DFT results

Task: estimate the r²SCAN+rVV10 shifted to the HSE06 gap result for Fr2USe3 (Cmcm).
Answer: calculated excess of the optical onset over the energy gap 0.32 eV, absorption threshold for vertical transitions at α = 10 μm⁻¹ 3.75 eV, absorption coefficient at 589 nm from direct transitions 0.00 per μm and theoretical maximum power conversion efficiency of a 0.5 μm thick solar cell from direct absorption 2.6 %

Task: estimate the r²SCAN+rVV10 result for tetragonal MnIr (110) with a cubic FeNi3 (110) overlayer.
Answer: work per unit area to separate the interface into two free surfaces 4.38 J m-2, shortest nearest-neighbor distance across the interface 2.23 angstrom and Φ(FeNi3) − Φ(MnIr) -0.59 eV

Q: What does HSE06 hybrid DFT give for KCuMgSe2 (P2/c)?
A: The calculated Eg^dir is 3.28 eV and the calculated energy gap including spin-orbit interaction is 3.21 eV.

Task: estimate the r2SCAN meta-GGA result for Ba8AuIn2 (C2/m).
Answer: C44 11.7 GPa, C55 7.2 GPa, C66 13.1 GPa, C15 -2.5 GPa, C25 1.4 GPa and C35 -2.7 GPa

Task: estimate the r²SCAN+rVV10 result for amorphous Ge41As25Se34 (remark: a learned potential made the glass).
Answer: density 4.86 g/cm^3

Q: What does HSE06 hybrid DFT give for F_S in RbPt2S3 (R-3m)?
A: The (+/0) level relative to the valence band maximum is 0.96 eV, the (+/0) level's depth below the conduction band minimum is 1.21 eV, the (0/-) level relative to the valence band maximum is 1.66 eV and the (0/-) level's depth below the conduction band minimum is 0.51 eV.

Task: estimate the GW (G₀W₀@r²SCAN) result for CuAuAl2S4 (I-4) (at 2 GPa).
Answer: calculated direct band gap 2.292 eV

Task: estimate the RPA@r²SCAN result for MoPd4 (I4/m).
Answer: heat of formation -0.1 eV atom⁻¹

Task: estimate the r2SCAN meta-GGA result for Ca2CuSn2 (C2/m).
Answer: zz component of the Cu electric-field-gradient tensor in its principal axis system 2.10 ×10²¹ V/m², electric field gradient asymmetry η at the copper nucleus 0.41, magnitude of e²qQ/h at the Cu site 11.2 MHz and highest-frequency Cu NQR line 5.75 MHz

Task: estimate the r²SCAN+rVV10 result for La3ZnN (P4/mbm).
Answer: imaginary part of the interband dielectric function at 0.5 eV 43, imaginary part of the interband dielectric function at 0.75 eV 37, imaginary part of the interband dielectric function at 1 eV 27, imaginary part of the interband dielectric function at 1.25 eV 23, imaginary part of the interband dielectric function at 1.5 eV 20 and imaginary part of the interband dielectric function at 2 eV 16

Q: What does r2SCAN meta-GGA give for the (100) surface of FrLiZnPo2 (I-4m2) (4.6 Å film)?
A: The calculated E_gap is 1.6 eV.

Task: estimate the r²SCAN+U result for LiFeSi2O6 pyroxene (P2_1/c).
Answer: average self-force constant of Li 46 N/m, average self-force constant of Fe 274 N/m, average self-force constant of Si 735 N/m and average self-force constant of O 333 N/m

Task: estimate the r²SCAN with HSE06 band edges result for Al on Sn's site in TiSnO4 (I41md).
Answer: spectral width of the emission at T = 300 K (e⁻ capture, initial q = 0) 0.65 eV

Task: estimate the vdW-DF2 result for LuMn2Ge2 (I4/mmm) (remark: doubtful: it includes the strain energy of another functional's geometry).
Answer: heat of formation -0.2 eV atom⁻¹

Q: What does r²SCAN+rVV10 give for Sr2IrN (I-42d)?
A: The Ir–N nearest-neighbor distance is 1.89 angstrom and the Sr–N nearest-neighbor distance is 2.74 angstrom.

Task: estimate the DFT (PBEsol) result for ScCoIr2B2 (Cccm) (+1% biaxial strain parallel to (010)) (remark: without LO-TO splitting).
Answer: ω_max(Γ) 797 1/cm

Q: What does r2SCAN meta-GGA give for MgIr4B4 (P4_2/nmc)?
A: The zz component of the Mg electric-field-gradient tensor in its principal axis system is -2.65 ×10²¹ V/m², the electric field gradient asymmetry η at the magnesium nucleus is 0.00, the magnitude of e²qQ/h at the Mg site is 12.7 MHz, the highest-frequency Mg NQR line is 3.82 MHz and the zz component of the B electric-field-gradient tensor in its principal axis system is 0.63 ×10²¹ V/m².

Q: What does GW (G₀W₀@r²SCAN) give for Ca2Ti3O8 (C2/m)?
A: The calculated E_gap is 5.0 eV.

Q: What does r2SCAN meta-GGA give for genthelvite (Zn4Be3Si3O12S)?
A: The Raman shift Δν̃ of the most intense peak is 887 1/cm, the area % of the strongest Raman peak is 40, the scattering efficiency of the strongest Raman line is 21 ×10⁻⁹ per cm per sr, the total Raman scattering efficiency is 54 ×10⁻⁹ per cm per sr and the average electronic permittivity εel is 3.07.

Task: estimate the MACE-MPA-0 (machine-learned potential) result for CuS (R3m).
Answer: mean atomic volume 18 Å³/atom
When CuS (P63/mmc) is measured, the volume is 17.01 Å³/atom (diffraction).

Task: estimate the r2SCAN meta-GGA result for K2AlGaS4 (C2).
Answer: average distance d_avg from Al to the 4 nearest atoms 2.263 angstrom and average distance d_avg from Ga to the 4 nearest atoms 2.286 angstrom

Task: estimate the revPBE result for orthorhombic ZnSb (Pbca).
Answer: heat of formation 0.0 eV atom⁻¹
Experimentally, it has a formation enthalpy of -15.8 kJ/mol (298 K, drop solution calorimetry in liquid tin).

Task: estimate the r²SCAN+U result for Na2Co3Cl8 (R-3m).
Answer: heat of formation -1.4 eV atom⁻¹

Q: What does r2SCAN meta-GGA give for amorphous Fe66Co20Y14 alloy (at.%) (remark: a learned potential made the glass; this method failed its lab check)?
A: The lattice component of the thermal conductivity at 300 K is 0.70 W/m-K.

Task: estimate the r²SCAN+D4 result for GeNbTe3 (P3m1) (remark: the magnetic order is undecided).
Answer: magnetic moment 0.0 Bohr magnetons per atom

Q: What does r²SCAN+D4 give for Cs6Au2IBr3 (C2) (remark: doubtful: it includes the strain energy of another functional's geometry)?
A: The heat of formation is -1.5 eV atom⁻¹.

Q: What does r2SCAN meta-GGA give for La3Pt4Si4 (Immm)?
A: The real part of the dielectric function at 633 nm is -1.3 and the ε″(633 nm) is 11.

Task: estimate the r2SCAN meta-GGA result for a self-trapped hole in ScInS2 (R-3m) (remark: no self-trapped carrier was found).
Answer: self-trapping energy 0.00 eV

Task: estimate the r²SCAN+rVV10 result for CsLiPuTe3 (Cmcm).
Answer: mean energy of the filled tellurium 5s states measured from the valence band edge -9.94 eV, 5p orbital population per Te atom (occupied states) 4.6 and mean energy of the filled tellurium 5p states measured from the valence band edge -1.40 eV

Task: estimate the rVV10 result for TaWNb2S8 (P3m1) (remark: without LO-TO splitting).
Answer: ω_max(Γ) 395 1/cm

Q: What does MS2 give for cubic KNbO3?
A: The lattice parameter a is 3.995 angstrom.
Experimentally, it has a = 4.02 Å (E2_1 (perovskite type)).

Q: What does DFT (PBEsol) give for Tb2PtAl4Ge2 (I4/mmm)?
A: The smallest principal value of the phonon-limited resistivity tensor at 300 K is 20.04 μΩ-cm, the electrical resistivity anisotropy ratio (max/min) is 4.32, the phonon-limited electrical resistivity at 77 K from the Ziman formula is 4.42 μΩ-cm, the temperature coefficient of the phonon-limited resistivity at 300 K is 0.361 % per K, the Drude relaxation time at 300 K is 11.0 fs and the plasma frequency (PBEsol) is 4.06 eV.